Calculated properties

When HgKSe (C2/m) is calculated with PBEsol, the theoretical smallest direct gap is 0.783 eV.

When AlBNP (Pmc21) (+3% biaxial strain in the (100) plane, other dimensions held) is calculated with evGW0@r2SCAN, the theoretical smallest direct gap is 2.056 eV.

When Rn (P63/mmc) is calculated with HSE06+D3, the theoretical smallest direct gap is 6.065 eV, the arithmetic mean of the Voigt and Reuss shear moduli is 0.99 GPa, the aggregate Young's modulus Y (VRH) is 2.50 GPa, the energy relative to the face-centred cubic (fcc) structure is -0.27 meV atom⁻¹ and the Poisson's ratio (Voigt–Reuss–Hill average) is 0.262.

When Pb5S2SeTe2 (I4mm) is calculated with HSEsol, the theoretical smallest direct gap is 0.903 eV.

When Kr (Fm-3m) is calculated with r2SCAN+rVV10, the theoretical smallest direct gap is 7.978 eV. When Kr (solid, Fm-3m) is measured, the band gap is 11.7 eV (from Wannier series limit, n=2 and 3 lines, optical exciton series).

We ran PBEsol on Ga3In3AsN5 (Pm) and found that its theoretical smallest direct gap is 0.207 eV.

When Sn2Pb2S3Te (Cm) is calculated with r2SCAN0 (remark: doubtful), the theoretical smallest direct gap is 0.887 eV.

We ran LDA on a sheet of AsP (P3m1) (4 layers) (remark: doubtful: the gap is so narrow that the bands may be crossed or inverted) and found that its theoretical smallest direct gap is 1.119 eV. In experiments on bulk AsP (alloy, Cmce), the band gap is 0.23 eV (FTIR absorption).

When Al2Cs2As2S (C2/m) (at 6 GPa) is calculated with HSE06, the theoretical smallest direct gap is 2.385 eV.

We ran HSE06 on Bi2SrO6 (P-31m) and found that its theoretical smallest direct gap is 2.913 eV.

We ran HSE06+D3(BJ) on Al2SSe2 (P-3m1) and found that its theoretical smallest direct gap is 2.123 eV.

When SnPbSi2O8 (Cmm2) is calculated with LDA, the theoretical smallest direct gap is 0.764 eV.

We ran PBEsol on Zn2SeTe (Pmn21) and found that its theoretical smallest direct gap is 0.914 eV. Experiment gives ZnSe0.5Te0.5 (alloy, F-43m) a band gap of 2.3 eV.

We ran LDA on Li2BrI (P4/mmm) and found that its theoretical smallest direct gap is 4.284 eV.

We ran SCAN+rVV10 on SnB2O3H2 (P31m) (keeping the SnB2O3F2 lattice) and found that its theoretical smallest direct gap is 4.472 eV.

We ran r2SCANh on GeGaAsS (P3m1) and found that its theoretical smallest direct gap is 1.614 eV.

When MgZn5S3Se3 (P3m1) (+1.2% biaxial strain in the (0001) plane) is calculated with DD-RSH-CAM, the theoretical smallest direct gap is 3.400 eV.

When AlSc6N7 (Immm) ((001) biaxial strain, ε = +0.8%) is calculated with HSE06, the theoretical smallest direct gap is 1.489 eV, the energy difference ΔE with respect to the unstrained lattice is 2.227 meV atom⁻¹ and the mean in-plane stress σ∥ (positive = tensile) is 4.043 GPa.

When SnCoCuSe4 (Imma) ((001) biaxial strain, ε = +2%) is calculated with r2SCAN, the theoretical smallest direct gap is 0.399 eV.

We ran RS-DDH on half-Heusler TiPtGe (F-43m) (+1.6% biaxial strain in the (001) plane, other dimensions held) and found that its theoretical smallest direct gap is 2.068 eV.

We ran vdW-DF-cx on TiGeO4 (P-421m) and found that its theoretical smallest direct gap is 1.404 eV.

When Al4GaP3As2 (R3m) is calculated with HSE06, the theoretical smallest direct gap is 2.527 eV and the directional harmonic mean hole mass ⟨1/mh*⟩⁻¹ is 0.290 m_0.

We ran optPBE-vdW on CTe2 (Ibam) and found that its theoretical smallest direct gap is 0.564 eV.

When Cu2SiS3 (Imm2) (keeping the Cu2GeS3 lattice) is calculated with LDA (remark: doubtful: the gap is so narrow that the bands may be crossed or inverted), the theoretical smallest direct gap is 0.112 eV. In the lab, unstrained Cu2SiS3 (Cc) shows a band gap of 2.56 eV (powder).